Formula & Space group & expt. & Functional & Directionally averaged linear coefficient of thermal expansion (CTE) at 300 K [ppm/°C] & Gruneisen gamma at 300 K & C$_p$(300 K) [J/(mol K)] & Entropy at 298.15 K [J/(mol K)] \\
\hline
Ca2TeS & P4/mmm & - & PET-OMAD-S (machine-learned potential) & 22.97 & 2.217 & 99.44 & 147.00 \\
rock-salt PbSe & Fm-3m & linear thermal expansion coefficient = 19.4 10⁻⁶/K (298 K), Grüneisen parameter = 2 (powder, 298 K, thermodynamic), heat capacity = 50.3 J/(mol K) (NaCl type, 300 K), standard entropy = 24.5 cal/(mol K) (NaCl type, 298 K) & LDA & 17.30 & 2.071 & 50.66 & 99.42 \\